DFT results

trigonal SbGaN₂ in P3̄m1, trigonal by optPBE-vdW → density of states within about 0.4 eV of the Fermi level 0.184 states/eV per atom
tetragonal NaSr₄GeSe₄ in P4̄, tetragonal by DFT (r2SCAN) → density 4.20 g/cm³, energy above competing phases 52 meV/atom, cohesive energy 4.12 eV/atom
tetragonal TaNb₁₄Rh in P4/mmm, tetragonal by DFT (r2SCAN) → interband ε2 (3 eV) 17, interband ε2 (5 eV) 17
Ba2BiCoO6 in I4/mmm by r2SCAN+U → bulk over shear modulus 1.57, longitudinal sound speed 5.41 km/s, transverse sound speed 3.18 km/s, mean sound speed 3.52 km/s, Debye temperature 433 K, minimum lattice thermal conductivity 1.1 W/(m K)
tetragonal HfZr₂Cu in P4/mmm, tetragonal by hybrid DFT (HSE06) → volume 20.3 Å³/atom
monoclinic SrTiAs₂O₈ in C2/c, monoclinic, at the lattice parameters of SrTiP₂O₈ by DFT (r2SCAN) → electron effective mass 1.70 m_e
La2Ga4O9 in Pbam by r2SCAN + spin-orbit coupling → r2SCAN gap with the coupling 3.49 eV
monoclinic SrMnOSe in P2₁/m, monoclinic by DFT (r2SCAN) → distance to the next valence band of its spin 0.00 eV
tetragonal Ti₂P in I4/mmm, tetragonal by DFT (r2SCAN) → width of hyperbolic range 0.00 eV, mean interband ε2 from 800 to 2500 nm 38
trigonal BaFeTeO₆ in P312, trigonal by SevenNet-l3i5 (machine-learned potential) → lowest optical phonon at the zone centre (negative if imaginary) 81.66 cm⁻¹
hexagonal Ti₃GeN₂ in P6₃/mmc, hexagonal by DFT (r2SCAN) → absorption of a small sphere in water (400 to 700 nm) 20 μm²/μm³, absorption of a small sphere in water (700 to 1350 nm) 2.8 μm²/μm³
ZrW2O8 in P213 by DFT (r2SCAN) → r2SCAN gap without the coupling 4.16 eV [measured: optical gap = 4.0 eV (at an unstated temperature)]
barium tungsten oxide-II, n-type conduction by HSE06 + spin-orbit coupling (remark: The electrons are so heavy that they may hop rather than move in bands, which the calculation assumes) → Seebeck coefficient at 900 K (doping 1e+18 per cm³) -754 μV/K, Seebeck coefficient at 900 K (doping 1e+19 per cm³) -556 μV/K, Seebeck coefficient at 900 K (doping 1e+20 per cm³) -357 μV/K, Seebeck coefficient at 900 K (doping 1e+21 per cm³) -157 μV/K
MnPtSnO6 in P42nm by r2SCAN+U → field gradient Vzz (Mn) 1.61 ×10²¹ V/m², field gradient's asymmetry (Mn) 0.24, quadrupole coupling size (Mn) 12.8 MHz, highest NQR line (Mn) 3.80 MHz, field gradient Vzz (Sn) -6.19 ×10²¹ V/m², field gradient's asymmetry (Sn) 0.88
tetragonal Sr₃ZnON₂ in P4/mmm, tetragonal by DFT (r2SCAN) → volume 18.4 Å³/atom
cubic ordered In₀.₇₅Al₀.₂₅As in P4̄3m, cubic, neutral vacancy on the In sublattice, indium-rich environment by r2SCAN+rVV10 → unrelaxed formation energy 4.30 eV
HfTeS4 in P2/m by r2SCAN+rVV10 → field gradient Vzz (Hf) -3.54 ×10²¹ V/m², field gradient's asymmetry (Hf) 0.96, quadrupole coupling size (Hf) 288 MHz, highest NQR line (Hf) 55.6 MHz, field gradient Vzz (Te) 6.01 ×10²¹ V/m², field gradient's asymmetry (Te) 0.35
tetragonal Hf₂FeCo in P4/mmm, tetragonal by DFT (r2SCAN) → magnetic moment 0.29 μB/atom
cubic Mg₄ZnCd₃Hg₄ in P4̄3m, cubic, at the lattice parameters of Mg₄ZnCd₃In₄ by DFT-PBEsol → calculated band gap 0.00 eV
monoclinic BiCo₂BP₂O₁₀ in P2₁/m, monoclinic, (011)-oriented surface, outermost layer O, subsurface O, O and P, from the bulk band edges by hybrid DFT (HSE06) → surface electron affinity 4.07 eV
BaP8 in P-1, Si on P's site, site 2i at 0.1 0.73 0.96, in the growth that favours it most by r2SCAN with HSE06 band edges → formation energy with Fermi level in mid gap 1.02 eV
tetragonal ordered PdIn₀.₂Al₀.₈ in P4/mmm, tetragonal by DFT (r2SCAN) → interband ε2 (3 eV) 9.1, interband ε2 (5 eV) 5.7
GaSb₀.₈₁₂₅As₀.₁₈₇₅/InSb₀.₁₈₇₅As₀.₈₁₂₅ heterojunction, coherently strained to (001)-oriented InAs by HSE06 + spin-orbit coupling → electron barrier from the first layer into the second -0.609 eV, hole barrier from the first layer into the second 0.299 eV, calculated first layer's gap 0.422 eV, calculated second layer's gap 0.112 eV
Mg2Zn2NiO5 in R-3m by hybrid DFT (HSE06) → magnetic moment 0.00 μB/atom
tetragonal V₂PdAu in P4/mmm, tetragonal by DFT (r2SCAN) → bulk modulus 207 GPa
ordered Hf₀.₅Zr₀.₅O₂ in Pc, monoclinic, pair made of Al at the Zr position and Si at the Hf position, compositionally ordered alloy by hybrid DFT (HSE06) (remark: the host may rearrange around Al_Zr–Si_Hf(+1)) → net spin moment (charge +1) 2 μB
tetragonal Zr₂RuPdSb₂ in I4̄2d, tetragonal by DFT (r2SCAN) → static dielectric constant 24.1
amorphous Ti82Al18 oxide by r2SCAN with HSE06's shift (remark: a learned potential made the glass) → calculated Tauc gap 4.105 eV, refractive index at 633 nm 2.312
cubic VCrCoSi in F4̄3m, cubic by DFT (r2SCAN) → interband ε2 (0.5 eV) 1.7, interband ε2 (0.75 eV) 12, interband ε2 (1 eV) 39, interband ε2 (1.25 eV) 41, interband ε2 (1.5 eV) 48, interband ε2 (2 eV) 22
YSc2N3 in Immm by r2SCAN shifted to the HSE06 gap → refractive index at long wavelengths 2.95, electronic permittivity 8.68, refractive index at 589 nm 3.33, birefringence at long wavelengths 0.044, birefringence at 589 nm 0.194, onset of direct absorption at 1 per μm 1.59 eV
tetragonal Rh₂FeSi in P4/mmm, tetragonal by hybrid DFT (HSE06) → calculated band gap 0.00 eV
C13H12N4O in P21 by r2SCAN+rVV10 → elastic constant (C44) 6.0 GPa, elastic constant (C55) 3.7 GPa, elastic constant (C66) 6.8 GPa, elastic constant (C15) -0.4 GPa, elastic constant (C25) 2.2 GPa, elastic constant (C35) -0.4 GPa